G0W0 and the Wannier-Mott model, for the lowest exciton, which may be dark or indirect predicts that Tl4PbTe3 (space group I4/mcm) (based on the r²SCAN-rVV10 crystal structure) (remark: with the binding by the Wannier–Mott model) has a calculated optical band gap of 0.62 eV. Experimentally, Tl4PbTe3 (I4/mcm) has a band gap of 0.19 eV (tetragonal, single crystal, ellipsometry / UV-vis diffuse reflectance).

G0W0 and the Wannier-Mott model, for the lowest exciton, which may be dark or indirect gives LiInS2 (space group Pna21) (on the r2SCAN structure) (remark: with the binding by the Wannier–Mott model) a calculated optical band gap of 3.75 eV. When LiInS2 (Pna21) is measured, the band gap is 3.57 eV (298 K).

G0W0 and the Bethe-Salpeter equation, for the lowest exciton, which may be dark or indirect predicts that Bi2ZnB2O7 (space group Pba2) (at the r²SCAN equilibrium geometry) (remark: estimated for the indirect exciton, with the direct one at 4.16 eV) has a calculated optical band gap of 3.97 eV. As measured, Bi2ZnB2O7 (phase not stated) has a band gap of 3.03 eV.

r²SCAN with independent particles and HSE06's gap, where absorption reaches 1 per μm predicts that chalcopyrite AgInS2 (at the r²SCAN equilibrium geometry) has a calculated optical band gap of 1.58 eV. When AgInS2 (I-42d) is measured, the band gap is 1.9 eV (chalcopyrite, direct, at unspecified low temperature, electroreflectance).

G0W0 and the Bethe-Salpeter equation, for the lowest exciton, which may be dark or indirect gives perovskite PrScO3 (at the r²SCAN equilibrium geometry) (remark: 4f levels left out) a calculated optical band gap of 6.23 eV. As measured, PrScO3 (Pnma) has a band gap of 4.74 eV.